Ga2InAs3 (space group I-4m2, tetragonal) by GGA-PBEsol -> lowest q = 0 optical phonon frequency ν_opt (minus sign if imaginary) 54.75 cm-1, mean coefficient of linear thermal expansion at T = 300 K 5.974 ppm/°C, macroscopic Grüneisen parameter at 300 K 0.717, molar heat capacity at constant pressure and 300 K 141.36 J/(mol K), entropy at 298.15 K 211.68 J/(mol K)
Lu (space group P63/mmc) by GGA-PBEsol -> lowest q = 0 optical phonon frequency ν_opt (minus sign if imaginary) 71.96 cm-1, mean coefficient of linear thermal expansion at T = 300 K 8.591 ppm/°C, linear thermal expansivity normal to the c-axis at 300 K 5.660 ppm/°C, linear thermal expansivity along c at 300 K 14.45 ppm/°C, macroscopic Grüneisen parameter at 300 K 0.848, molar heat capacity at constant pressure and 300 K 25.85 J/(mol K) [experiment: linear thermal expansion coefficient 9.9 10⁻⁶/K (polycrystal, 295 K, CRC Handbook value), linear thermal expansion coefficient 4.8 10⁻⁶/K (in the basal plane, 295 K, CRC Handbook rare-earth table), linear thermal expansion coefficient 20 10⁻⁶/K (A3 (hP2), single crystal, along c, 297 K), Grüneisen parameter 1.15 (hcp), heat capacity 26.86 J/(mol K) (298.15 K)]
Cu3Au-type SnPt3, at 6 gigapascals by GGA-PBEsol -> lowest q = 0 optical phonon frequency ν_opt (minus sign if imaginary) 98.75 cm-1, mean coefficient of linear thermal expansion at T = 300 K 9.590 ppm/°C, macroscopic Grüneisen parameter at 300 K 2.929, molar heat capacity at constant pressure and 300 K 100.12 J/(mol K), entropy at 298.15 K 166.84 J/(mol K)
SnZnMg (space group F-43m, cubic) by PET-OMAD-S (machine-learned potential) -> lowest q = 0 optical phonon frequency ν_opt (minus sign if imaginary) 156.6 cm-1, mean coefficient of linear thermal expansion at T = 300 K 26.18 ppm/°C, macroscopic Grüneisen parameter at 300 K 2.301, molar heat capacity at constant pressure and 300 K 75.48 J/(mol K), entropy at 298.15 K 112.05 J/(mol K)
TaTiC2 (space group P4/mmm, tetragonal) by PET-OMAD-S (machine-learned potential) -> lowest q = 0 optical phonon frequency ν_opt (minus sign if imaginary) 227.9 cm-1, mean coefficient of linear thermal expansion at T = 300 K 7.000 ppm/°C, linear thermal expansivity normal to the c-axis at 300 K 7.228 ppm/°C, linear thermal expansivity along c at 300 K 6.545 ppm/°C, macroscopic Grüneisen parameter at 300 K 2.007, molar heat capacity at constant pressure and 300 K 72.12 J/(mol K)
cadmium selenide (CdSe) (space group P63/mmc, hexagonal) by PET-OMAD-S (machine-learned potential) -> lowest q = 0 optical phonon frequency ν_opt (minus sign if imaginary) 63.13 cm-1, mean coefficient of linear thermal expansion at T = 300 K 19.26 ppm/°C, linear thermal expansivity normal to the c-axis at 300 K 11.32 ppm/°C, linear thermal expansivity along c at 300 K 35.14 ppm/°C, macroscopic Grüneisen parameter at 300 K 2.223, molar heat capacity at constant pressure and 300 K 50.68 J/(mol K) [experiment: CdSe (P63mc): linear thermal expansion coefficient 3.8 10⁻⁶/K (300 K); CdSe (hexagonal, P63mc): linear thermal expansion coefficient 2.8 10⁻⁶/K (single crystal, along c); CdSe (wurtzite, P63mc): linear thermal expansion coefficient 4.4 10⁻⁶/K (in the basal plane, 300 K), heat capacity 48.8 J/(mol K) (298 K)]
geikielite (MgTiO3) (space group R-3), at 2.5 GPa by PET-OMAD-S (machine-learned potential) -> lowest q = 0 optical phonon frequency ν_opt (minus sign if imaginary) 218.1 cm-1, mean coefficient of linear thermal expansion at T = 300 K 8.098 ppm/°C, macroscopic Grüneisen parameter at 300 K 1.419, molar heat capacity at constant pressure and 300 K 92.60 J/(mol K), entropy at 298.15 K 74.55 J/(mol K) [experiment: MgTiO3 (R-3) at ambient pressure: linear thermal expansion coefficient 9.2 10⁻⁶/K (313 to 673 K, commercial dielectric ceramic grade), heat capacity 91.88 J/(mol K) (298 K), standard entropy 74.56 J/(mol K) (298.15 K, low-temperature calorimetry)]
GaBSb2 (space group P-4m2) by GGA-PBEsol -> lowest q = 0 optical phonon frequency ν_opt (minus sign if imaginary) 65.28 cm-1, mean coefficient of linear thermal expansion at T = 300 K 5.985 ppm/°C, linear thermal expansivity normal to the c-axis at 300 K 5.434 ppm/°C, linear thermal expansivity along c at 300 K 7.088 ppm/°C, macroscopic Grüneisen parameter at 300 K 0.818, molar heat capacity at constant pressure and 300 K 87.80 J/(mol K)
thallium bismuth selenide (TlBiSe2) (space group R-3m, rhombohedral) by PET-OMAD-S (machine-learned potential) -> lowest q = 0 optical phonon frequency ν_opt (minus sign if imaginary) 44.84 cm-1, mean coefficient of linear thermal expansion at T = 300 K 20.51 ppm/°C, macroscopic Grüneisen parameter at 300 K 1.669, molar heat capacity at constant pressure and 300 K 101.24 J/(mol K), entropy at 298.15 K 205.48 J/(mol K)
niobium arsenide (NbAs) (space group I41md, tetragonal), at 5 gigapascals by PET-OMAD-S (machine-learned potential) -> lowest q = 0 optical phonon frequency ν_opt (minus sign if imaginary) 145.2 cm-1, mean coefficient of linear thermal expansion at T = 300 K 7.257 ppm/°C, macroscopic Grüneisen parameter at 300 K 1.680, molar heat capacity at constant pressure and 300 K 46.16 J/(mol K), entropy at 298.15 K 55.00 J/(mol K) [experiment: NbAs (Weyl semimetal phase, I41md) at ambient pressure: heat capacity 46.08 J/(mol K) (single crystal, 300 K, thermal relaxation calorimetry)]
Tl3Ca (space group Pm-3m, cubic) by GGA-PBEsol -> lowest q = 0 optical phonon frequency ν_opt (minus sign if imaginary) 52.25 cm-1, mean coefficient of linear thermal expansion at T = 300 K 27.80 ppm/°C, macroscopic Grüneisen parameter at 300 K 2.128, molar heat capacity at constant pressure and 300 K 105.20 J/(mol K), entropy at 298.15 K 219.72 J/(mol K)
Ga3P2As (space group P3m1, trigonal) by GGA-PBEsol -> lowest q = 0 optical phonon frequency ν_opt (minus sign if imaginary) 60.13 cm-1, mean coefficient of linear thermal expansion at T = 300 K 5.236 ppm/°C, linear thermal expansivity normal to the c-axis at 300 K 5.117 ppm/°C, linear thermal expansivity along c at 300 K 5.475 ppm/°C, macroscopic Grüneisen parameter at 300 K 0.701, molar heat capacity at constant pressure and 300 K 134.46 J/(mol K)
AgSrP (space group P63/mmc, hexagonal) by GGA-PBEsol -> lowest q = 0 optical phonon frequency ν_opt (minus sign if imaginary) 79.14 cm-1, mean coefficient of linear thermal expansion at T = 300 K 14.52 ppm/°C, linear thermal expansivity normal to the c-axis at 300 K 12.48 ppm/°C, linear thermal expansivity along c at 300 K 18.60 ppm/°C, macroscopic Grüneisen parameter at 300 K 1.503, molar heat capacity at constant pressure and 300 K 72.54 J/(mol K)
CdZn2S2Te (space group P3m1) by PET-OMAD-S (machine-learned potential) -> lowest q = 0 optical phonon frequency ν_opt (minus sign if imaginary) 42.16 cm-1, mean coefficient of linear thermal expansion at T = 300 K 5.304 ppm/°C, linear thermal expansivity normal to the c-axis at 300 K 4.053 ppm/°C, linear thermal expansivity along c at 300 K 7.807 ppm/°C, macroscopic Grüneisen parameter at 300 K 0.580, molar heat capacity at constant pressure and 300 K 140.58 J/(mol K)
anatase titanium dioxide (TiO2) (space group I41/amd, tetragonal) by GGA-PBEsol -> lowest q = 0 optical phonon frequency ν_opt (minus sign if imaginary) 139.7 cm-1, mean coefficient of linear thermal expansion at T = 300 K 5.069 ppm/°C, macroscopic Grüneisen parameter at 300 K 1.001, molar heat capacity at constant pressure and 300 K 56.22 J/(mol K), entropy at 298.15 K 51.90 J/(mol K) [experiment: linear thermal expansion coefficient 5.78 10⁻⁶/K (298.15 K, synchrotron powder X-ray diffraction), heat capacity 56.7 J/(mol K) (anatase, 298 K), standard entropy 49.92 J/(mol K) (anatase, 298 K); TiO2 (rutile, P42/mnm): Grüneisen parameter 1.65 (293 K)]
In2IrLi (space group Fm-3m, cubic) by GGA-PBEsol -> lowest q = 0 optical phonon frequency ν_opt (minus sign if imaginary) 127.8 cm-1, mean coefficient of linear thermal expansion at T = 300 K 13.38 ppm/°C, macroscopic Grüneisen parameter at 300 K 2.040, molar heat capacity at constant pressure and 300 K 96.48 J/(mol K), entropy at 298.15 K 145.56 J/(mol K)
D022 vanadium trialuminide (VAl3) by PET-OMAD-S (machine-learned potential) -> lowest q = 0 optical phonon frequency ν_opt (minus sign if imaginary) 227.5 cm-1, mean coefficient of linear thermal expansion at T = 300 K 13.13 ppm/°C, linear thermal expansivity normal to the c-axis at 300 K 13.40 ppm/°C, linear thermal expansivity along c at 300 K 12.61 ppm/°C, macroscopic Grüneisen parameter at 300 K 1.815, molar heat capacity at constant pressure and 300 K 88.32 J/(mol K)
beryllium chloride (BeCl2) (space group P3121, trigonal) by PET-OMAD-S (machine-learned potential) -> lowest q = 0 optical phonon frequency ν_opt (minus sign if imaginary) 51.02 cm-1, mean coefficient of linear thermal expansion at T = 300 K 22.97 ppm/°C, linear thermal expansivity normal to the c-axis at 300 K 30.57 ppm/°C, linear thermal expansivity along c at 300 K 7.779 ppm/°C, macroscopic Grüneisen parameter at 300 K 0.856, molar heat capacity at constant pressure and 300 K 62.97 J/(mol K) [experiment: BeCl2 (phase not stated): heat capacity 62.4 J/(mol K) (298 K)]
half-Heusler PtScSb by GGA-PBEsol -> lowest q = 0 optical phonon frequency ν_opt (minus sign if imaginary) 157.9 cm-1, mean coefficient of linear thermal expansion at T = 300 K 8.615 ppm/°C, macroscopic Grüneisen parameter at 300 K 1.740, molar heat capacity at constant pressure and 300 K 71.70 J/(mol K), entropy at 298.15 K 103.26 J/(mol K)
lithium tantalate (LiTaO3) (space group P6322, hexagonal) by PET-OMAD-S (machine-learned potential) -> lowest q = 0 optical phonon frequency ν_opt (minus sign if imaginary) 113.6 cm-1, mean coefficient of linear thermal expansion at T = 300 K 9.046 ppm/°C, linear thermal expansivity normal to the c-axis at 300 K 7.510 ppm/°C, linear thermal expansivity along c at 300 K 12.12 ppm/°C, macroscopic Grüneisen parameter at 300 K 1.599, molar heat capacity at constant pressure and 300 K 94.20 J/(mol K) [experiment: LiTaO3 (R3c): linear thermal expansion coefficient 4.1 10⁻⁶/K (single crystal, along c), linear thermal expansion coefficient 16.1 10⁻⁶/K (single crystal, in the basal plane, 298 K), linear thermal expansion coefficient 4.2 10⁻⁶/K (along c, 300 K), heat capacity 100 J/(mol K) (298 K)]
MgZnTe2 (space group P-4m2) by GGA-PBEsol -> lowest q = 0 optical phonon frequency ν_opt (minus sign if imaginary) 49.43 cm-1, mean coefficient of linear thermal expansion at T = 300 K 5.719 ppm/°C, macroscopic Grüneisen parameter at 300 K 0.575, molar heat capacity at constant pressure and 300 K 95.20 J/(mol K), entropy at 298.15 K 160.56 J/(mol K)
hcp magnesium (Mg) by PET-OMAD-S (machine-learned potential) -> lowest q = 0 optical phonon frequency ν_opt (minus sign if imaginary) 127.1 cm-1, mean coefficient of linear thermal expansion at T = 300 K 27.08 ppm/°C, linear thermal expansivity normal to the c-axis at 300 K 27.72 ppm/°C, linear thermal expansivity along c at 300 K 25.79 ppm/°C, macroscopic Grüneisen parameter at 300 K 1.656, molar heat capacity at constant pressure and 300 K 24.44 J/(mol K) [experiment: linear thermal expansion coefficient 27.1 10⁻⁶/K (hexagonal), linear thermal expansion coefficient 27.1 10⁻⁶/K (in the basal plane, 293 K), linear thermal expansion coefficient 27 10⁻⁶/K (along c, 293 K), Grüneisen parameter 1.42, heat capacity 24.79 J/(mol K) (mean specific heat)]
AlInN2 (space group P3m1, trigonal) by PET-OMAD-S (machine-learned potential) -> lowest q = 0 optical phonon frequency ν_opt (minus sign if imaginary) 136.7 cm-1, mean coefficient of linear thermal expansion at T = 300 K 3.118 ppm/°C, linear thermal expansivity normal to the c-axis at 300 K 3.787 ppm/°C, linear thermal expansivity along c at 300 K 1.781 ppm/°C, macroscopic Grüneisen parameter at 300 K 0.647, molar heat capacity at constant pressure and 300 K 71.64 J/(mol K)
In2PAs (space group P3m1, trigonal) by PET-OMAD-S (machine-learned potential) -> lowest q = 0 optical phonon frequency ν_opt (minus sign if imaginary) 45.82 cm-1, mean coefficient of linear thermal expansion at T = 300 K 5.304 ppm/°C, linear thermal expansivity normal to the c-axis at 300 K 4.555 ppm/°C, linear thermal expansivity along c at 300 K 6.802 ppm/°C, macroscopic Grüneisen parameter at 300 K 0.651, molar heat capacity at constant pressure and 300 K 93.32 J/(mol K)
YCo2Si2 (space group I4/mmm) by PET-OMAD-S (machine-learned potential) -> lowest q = 0 optical phonon frequency ν_opt (minus sign if imaginary) 174.6 cm-1, mean coefficient of linear thermal expansion at T = 300 K 8.213 ppm/°C, macroscopic Grüneisen parameter at 300 K 1.449, molar heat capacity at constant pressure and 300 K 109.00 J/(mol K), entropy at 298.15 K 116.50 J/(mol K)
lonsdaleite (carbon) (C) by PET-OMAD-S (machine-learned potential) -> lowest q = 0 optical phonon frequency ν_opt (minus sign if imaginary) 497.4 cm-1, mean coefficient of linear thermal expansion at T = 300 K 1.053 ppm/°C, linear thermal expansivity normal to the c-axis at 300 K 0.966 ppm/°C, linear thermal expansivity along c at 300 K 1.227 ppm/°C, macroscopic Grüneisen parameter at 300 K 0.694, molar heat capacity at constant pressure and 300 K 6.636 J/(mol K) [experiment: C (diamond, Fd-3m): linear thermal expansion coefficient 1 10⁻⁶/K (298 K), Grüneisen parameter 1.1 (293 K, from expansion); C (graphite): heat capacity 8.52 J/(mol K) (industrial graphite); C (graphite, P63/mmc): linear thermal expansion coefficient 1 10⁻⁶/K (in the basal plane, mean coefficient), linear thermal expansion coefficient 27 10⁻⁶/K (along c, 293 K)]
Heusler Ga2RhLi by GGA-PBEsol -> lowest q = 0 optical phonon frequency ν_opt (minus sign if imaginary) 165.9 cm-1, mean coefficient of linear thermal expansion at T = 300 K 14.70 ppm/°C, macroscopic Grüneisen parameter at 300 K 1.921, molar heat capacity at constant pressure and 300 K 93.88 J/(mol K), entropy at 298.15 K 127.36 J/(mol K)
Al3Cu2Ru (space group P4/mmm, tetragonal) by GGA-PBEsol -> lowest q = 0 optical phonon frequency ν_opt (minus sign if imaginary) 121.4 cm-1, mean coefficient of linear thermal expansion at T = 300 K 12.22 ppm/°C, macroscopic Grüneisen parameter at 300 K 1.976, molar heat capacity at constant pressure and 300 K 138.66 J/(mol K), entropy at 298.15 K 165.12 J/(mol K)
zircon-type yttrium orthovanadate (YVO4) by PET-OMAD-S (machine-learned potential) -> lowest q = 0 optical phonon frequency ν_opt (minus sign if imaginary) 106.6 cm-1, mean coefficient of linear thermal expansion at T = 300 K 4.028 ppm/°C, macroscopic Grüneisen parameter at 300 K 0.673, molar heat capacity at constant pressure and 300 K 112.26 J/(mol K), entropy at 298.15 K 116.22 J/(mol K) [experiment: linear thermal expansion coefficient 7.3 10⁻⁶/K, heat capacity 115 J/(mol K) (zircon, 298 K)]
hexagonal lithium antimonide (Li3Sb) by PET-OMAD-S (machine-learned potential) -> lowest q = 0 optical phonon frequency ν_opt (minus sign if imaginary) 51.83 cm-1, mean coefficient of linear thermal expansion at T = 300 K 32.65 ppm/°C, linear thermal expansivity normal to the c-axis at 300 K -15.05 ppm/°C, linear thermal expansivity along c at 300 K 128 ppm/°C, macroscopic Grüneisen parameter at 300 K 1.468, molar heat capacity at constant pressure and 300 K 91.72 J/(mol K)
wurtzite zinc sulphide (ZnS) (space group P63mc, hexagonal), at 2.5 gigapascals by GGA-PBEsol -> lowest q = 0 optical phonon frequency ν_opt (minus sign if imaginary) 66.54 cm-1, mean coefficient of linear thermal expansion at T = 300 K 4.938 ppm/°C, linear thermal expansivity normal to the c-axis at 300 K 5.183 ppm/°C, linear thermal expansivity along c at 300 K 4.448 ppm/°C, macroscopic Grüneisen parameter at 300 K 0.671, molar heat capacity at constant pressure and 300 K 44.74 J/(mol K) [experiment: ZnS (phase not stated) at ambient pressure: Grüneisen parameter 0.63 (298 K), heat capacity 46.02 J/(mol K) (298 K); ZnS (wurtzite 2H, P63mc) at ambient pressure: linear thermal expansion coefficient 6.2 10⁻⁶/K (298 K, average coefficient)]
AuCu3-type Tl3La by GGA-PBEsol -> lowest q = 0 optical phonon frequency ν_opt (minus sign if imaginary) 58.36 cm-1, mean coefficient of linear thermal expansion at T = 300 K 18.87 ppm/°C, macroscopic Grüneisen parameter at 300 K 2.043, molar heat capacity at constant pressure and 300 K 103.80 J/(mol K), entropy at 298.15 K 216.92 J/(mol K)